DFT results

- C15b HfNi5: r²SCAN average atomic volume at 300 K 12.21 Å^3/atom, theoretical density at a temperature of 300 K 10.70 g/cc, static bulk modulus 203 GPa, K(T = 0 K) 200 GPa, K(T = 300 K) 195 GPa, heat capacity Cp at 300 K 144.6 J/(mol K)
- CaLaGaO4 in Pnma: r²SCAN average atomic volume at 300 K 15.61 Å^3/atom, theoretical density at a temperature of 300 K 4.75 g/cc, static bulk modulus 114 GPa, K(T = 0 K) 112 GPa, K(T = 300 K) 111 GPa, heat capacity Cp at 300 K 142.8 J/(mol K); vs experiment: CaLaGaO4 (Pna21): volume 15.49 Å³/atom (diffraction)
- scheelite-type GdVO4: r²SCAN average atomic volume at 300 K 12.30 Å^3/atom, theoretical density at a temperature of 300 K 6.12 g/cc, static bulk modulus 151 GPa, K(T = 0 K) 148 GPa, K(T = 300 K) 145 GPa, heat capacity Cp at 300 K 112.8 J/(mol K); vs experiment: GdVO4 (I41/amd): volume 13.86 Å³/atom (293 K, diffraction), density 5.47 g/cm³ (single crystal), bulk modulus 114.6 GPa (powder, ultrasonic measurements); GdVO4 (zircon type, I41/amd): heat capacity 136.27 J/(mol K) (single crystal, 330 K, Nd-doped)
- ordered ZnSe0.75S0.25 in R3m: r²SCAN average atomic volume at 300 K 22.11 Å^3/atom, theoretical density at a temperature of 300 K 4.98 g/cc, static bulk modulus 68 GPa, K(T = 0 K) 67 GPa, K(T = 300 K) 66 GPa, heat capacity Cp at 300 K 47.2 J/(mol K)
- Mg2VO4 in I41/amd: r²SCAN+U average atomic volume at 300 K 10.44 Å^3/atom, theoretical density at a temperature of 300 K 3.72 g/cc, static bulk modulus 169 GPa, K(T = 0 K) 164 GPa, K(T = 300 K) 162 GPa, heat capacity Cp at 300 K 129.5 J/(mol K); vs experiment: Mg2VO4 (spinel, Fd-3m): density 3.66 g/cm³ (X-ray density)
- PbTi3O7 in P21/m: r²SCAN average atomic volume at 300 K 12.32 Å^3/atom, theoretical density at a temperature of 300 K 5.67 g/cc, static bulk modulus 147 GPa, K(T = 0 K) 143 GPa, K(T = 300 K) 140 GPa, heat capacity Cp at 300 K 214 J/(mol K); vs experiment: density 5790 kg/m³, or 5.79 g/cm³ (monoclinic)
- ordered BeSn0.5Ge0.5As2 in I-4: r²SCAN average atomic volume at 300 K 21.21 Å^3/atom, theoretical density at a temperature of 300 K 4.98 g/cc, static bulk modulus 72 GPa, K(T = 0 K) 70 GPa, K(T = 300 K) 70 GPa, heat capacity Cp at 300 K 86.8 J/(mol K)
- Nb2SnC MAX phase: r²SCAN average atomic volume at 300 K 16.05 Å^3/atom, theoretical density at a temperature of 300 K 8.19 g/cc, static bulk modulus 168 GPa, K(T = 0 K) 166 GPa, K(T = 300 K) 162 GPa, heat capacity Cp at 300 K 87.2 J/(mol K); vs experiment: density 8.4 g/cm³ (theoretical density from lattice parameters), bulk modulus 180 GPa (MAX phase)
- marcasite-type RuTe2: r²SCAN average atomic volume at 300 K 23.31 Å^3/atom, theoretical density at a temperature of 300 K 8.46 g/cc, static bulk modulus 114 GPa, K(T = 0 K) 113 GPa, K(T = 300 K) 111 GPa, heat capacity Cp at 300 K 71.4 J/(mol K); vs experiment: volume 22.66 Å³/atom (diffraction); RuTe2 (Pa-3): heat capacity 72.42 J/(mol K) (powder, 298.15 K, adiabatic calorimetry); RuTe2 (pyrite, Pa-3): density 9.066 g/cm³
- ordered Hf0.5Zr0.5O2 in P21: r²SCAN average atomic volume at 300 K 11.37 Å^3/atom, theoretical density at a temperature of 300 K 8.12 g/cc, static bulk modulus 214 GPa, K(T = 0 K) 207 GPa, K(T = 300 K) 203 GPa, heat capacity Cp at 300 K 57.3 J/(mol K)
- ordered In0.75Ga0.25N in Cm: r²SCAN average atomic volume at 300 K 14.59 Å^3/atom, theoretical density at a temperature of 300 K 6.69 g/cc, static bulk modulus 150 GPa, K(T = 0 K) 146 GPa, K(T = 300 K) 145 GPa, heat capacity Cp at 300 K 38.4 J/(mol K)
- orthorhombic CaZrO3 in Pnma: r²SCAN average atomic volume at 300 K 13.04 Å^3/atom, theoretical density at a temperature of 300 K 4.57 g/cc, static bulk modulus 163 GPa, K(T = 0 K) 159 GPa, K(T = 300 K) 157 GPa, heat capacity Cp at 300 K 101.5 J/(mol K); vs experiment: volume 12.87 Å³/atom (diffraction), density 4.621 g/cm³ (perovskite type, X-ray cell volume), bulk modulus 154 GPa, heat capacity 99.55 J/(mol K) (296.1 K)
- PbZrO3 in Pbam: r²SCAN average atomic volume at 300 K 14.50 Å^3/atom, theoretical density at a temperature of 300 K 7.94 g/cc, static bulk modulus 123 GPa, K(T = 0 K) 120 GPa, K(T = 300 K) 118 GPa, heat capacity Cp at 300 K 105.5 J/(mol K); vs experiment: volume 14.25 Å³/atom (300 K, diffraction), density 8.3 g/cm³, bulk modulus 154 GPa (orthorhombic (I), Birch-Murnaghan fit with K' fixed at 4, high-pressure X-ray diffraction)
- double perovskite Ca2AlNbO6: r²SCAN average atomic volume at 300 K 11.20 Å^3/atom, theoretical density at a temperature of 300 K 4.39 g/cc, static bulk modulus 189 GPa, K(T = 0 K) 184 GPa, K(T = 300 K) 181 GPa, heat capacity Cp at 300 K 192 J/(mol K)
- L21 Ru2TiSi: r²SCAN average atomic volume at 300 K 13.33 Å^3/atom, theoretical density at a temperature of 300 K 8.66 g/cc, static bulk modulus 266 GPa, K(T = 0 K) 262 GPa, K(T = 300 K) 258 GPa, heat capacity Cp at 300 K 89.2 J/(mol K)
- Bi4In2S9 in P-3c1: r²SCAN+rVV10 average atomic volume at 300 K 25.74 Å^3/atom, theoretical density at a temperature of 300 K 5.82 g/cc, static bulk modulus 73 GPa, K(T = 0 K) 72 GPa, K(T = 300 K) 70 GPa, heat capacity Cp at 300 K 358 J/(mol K)
- AgCuAl2Te4 in I-4: r²SCAN+rVV10 average atomic volume at 300 K 28.82 Å^3/atom, theoretical density at a temperature of 300 K 5.30 g/cc, static bulk modulus 54 GPa, K(T = 0 K) 54 GPa, K(T = 300 K) 53 GPa, heat capacity Cp at 300 K 189.6 J/(mol K)
- wurtzite GaP: r²SCAN average atomic volume at 300 K 20.40 Å^3/atom, theoretical density at a temperature of 300 K 4.10 g/cc, static bulk modulus 87 GPa, K(T = 0 K) 86 GPa, K(T = 300 K) 85 GPa, heat capacity Cp at 300 K 43.6 J/(mol K); vs experiment: GaP (F-43m): volume 20.24 Å³/atom (diffraction), bulk modulus 88.7 GPa, heat capacity 43.8 J/(mol K) (298 K); GaP (zincblende, F-43m): density 4.13 g/cm³ (300 K)
- ordered In0.875Al0.125As in F-43m: r²SCAN+rVV10 average atomic volume at 300 K 27.52 Å^3/atom, theoretical density at a temperature of 300 K 5.39 g/cc, static bulk modulus 62 GPa, K(T = 0 K) 61 GPa, K(T = 300 K) 61 GPa, heat capacity Cp at 300 K 47.2 J/(mol K)
- Cd4Te3Se in P-43m: r²SCAN+rVV10 average atomic volume at 300 K 33.13 Å^3/atom, theoretical density at a temperature of 300 K 5.71 g/cc, static bulk modulus 45 GPa, K(T = 0 K) 45 GPa, K(T = 300 K) 44 GPa, heat capacity Cp at 300 K 194.4 J/(mol K)
- Sr2MnGe2O7 in P-421m: r²SCAN+U average atomic volume at 300 K 15.48 Å^3/atom, theoretical density at a temperature of 300 K 4.36 g/cc, static bulk modulus 80 GPa, K(T = 0 K) 78 GPa, K(T = 300 K) 76 GPa, heat capacity Cp at 300 K 238 J/(mol K)
- Zn2SiO4-I: r²SCAN average atomic volume at 300 K 12.48 Å^3/atom, theoretical density at a temperature of 300 K 4.24 g/cc, static bulk modulus 137 GPa, K(T = 0 K) 135 GPa, K(T = 300 K) 135 GPa, heat capacity Cp at 300 K 123.2 J/(mol K); vs experiment: volume 12.52 Å³/atom (diffraction), density 4 g/cm³ (willemite, specific gravity of mineral), heat capacity 123.3 J/(mol K) (298.15 K, evaluated compilation)
- ZnTa2O6 in Pbcn: r²SCAN average atomic volume at 300 K 11.42 Å^3/atom, theoretical density at a temperature of 300 K 8.45 g/cc, static bulk modulus 181 GPa, K(T = 0 K) 177 GPa, K(T = 300 K) 174 GPa, heat capacity Cp at 300 K 171.9 J/(mol K); vs experiment: volume 11.32 Å³/atom (diffraction)
- La2Pd2O5 in P42/m: r²SCAN average atomic volume at 300 K 14.23 Å^3/atom, theoretical density at a temperature of 300 K 7.40 g/cc, static bulk modulus 143 GPa, K(T = 0 K) 139 GPa, K(T = 300 K) 136 GPa, heat capacity Cp at 300 K 186.3 J/(mol K); vs experiment: volume 14.05 Å³/atom (diffraction), density 7.555 g/cm³ (powder, X-ray)